Calculated properties

Si–La–B–O glass (21.7 at.% Si, 10.7 at.% La, 3.2 at.% B and 64.3 at.% O)
functional: r2SCAN+rVV10
remark: a learned potential made the glass
vibrational entropy at 300 K: 2.09 k_B per atom
vibrational zero-point energy: 91.7 meV/atom

tetragonal VS [I4_1md, no. 109]
functional: PBEsol+DMFT
electronic specific heat coefficient: 5.950 mJ/(mol K²)

scheelite-type BaWO4
functional: r²SCAN
theoretical density at a temperature of 300 K: 6.25 g cm⁻³
static-lattice bulk modulus: 63 GPa
modulus of hydrostatic compression at a temperature of 0 K: 62 GPa
modulus of hydrostatic compression at a temperature of 300 K: 60 GPa
Cp at room temperature: 117.6 J/(mol K)
mass-specific heat capacity at room temperature: 0.305 J/g·K
lab value: density 6.4 g/cm³ (tetragonal), bulk modulus 57 GPa (scheelite, powder x-ray diffraction under pressure), heat capacity 133.8 J/(mol K) (298 K)

monoclinic Fe2SbTe3 [Pm, no. 6]
functional: r²SCAN
distance to the convex hull: 96 meV/atom
cohesive energy per atom: 3.14 eV/atom
density of states at the Fermi level: 0.10 per eV per atom
bare Sommerfeld coefficient: 1.44 mJ/(mol K²)
crystal density: 7.98 g cm⁻³
spin-orbit-corrected formation energy per atom: -0.022 eV/atom

Ti2Ta5 [I4/mmm]
functional: r²SCAN
distance to the convex hull: 51 meV/atom
cohesive energy per atom: 6.98 eV/atom
density of states at the Fermi level: 1.30 per eV per atom
bare Sommerfeld coefficient: 21.49 mJ/(mol K²)
crystal density: 13.24 g cm⁻³
spin-orbit-corrected formation energy per atom: 0.040 eV/atom

tetragonal TiGaAl (001) [I4_1/amd, no. 141], 6.0 Å thick
functional: PBEsol+DMFT
electronic specific heat coefficient: 4.059 mJ/(mol K²)

orthorhombic TiBeB [Imma, no. 74]
functional: r2SCAN, harmonic, at constant volume
CV(298 K) from r2SCAN harmonic phonons: 49.2 J/(mol K)

tetragonal TiPd2Zn [I4/mmm, no. 139]
functional: PBEsol+DMFT
electronic specific heat coefficient: 5.440 mJ/(mol K²)

hexagonal Y3AgGeS7 [P6_3, no. 173]
functional: r²SCAN
vibrational entropy at 50 K: 36 J/(mol K)
vibrational entropy at 100 K: 118 J/(mol K)
vibrational entropy at 200 K: 263 J/(mol K)
vibrational entropy at 298 K: 366 J/(mol K)
vibrational entropy at 600 K: 565 J/(mol K)
vibrational entropy at 1000 K: 716 J/(mol K)

rhombohedral Hf2Mn3Fe [R-3m, no. 166]
functional: r²SCAN
distance to the convex hull: 72 meV/atom
cohesive energy per atom: 4.65 eV/atom
density of states at the Fermi level: 0.86 per eV per atom
bare Sommerfeld coefficient: 12.12 mJ/(mol K²)
crystal density: 10.49 g cm⁻³
spin-orbit-corrected formation energy per atom: -0.141 eV/atom

rhombohedral SrBi2Se4 [R-3m, no. 166]
functional: r2SCAN+rVV10
CV at 50 K: 86.8 J/(mol K)
CV at 100 K: 140.7 J/(mol K)
CV at 200 K: 165.2 J/(mol K)
CV at 298 K: 170.1 J/(mol K)
CV at 600 K: 173.6 J/(mol K)
CV at 1000 K: 174.3 J/(mol K)

orthorhombic Sc3Pd4Zn4 [Immm, no. 71]
functional: r²SCAN
distance to the convex hull: 101 meV/atom
cohesive energy per atom: 3.74 eV/atom
density of states at the Fermi level: 0.51 per eV per atom
bare Sommerfeld coefficient: 13.2 mJ/(mol K²)
crystal density: 7.22 g cm⁻³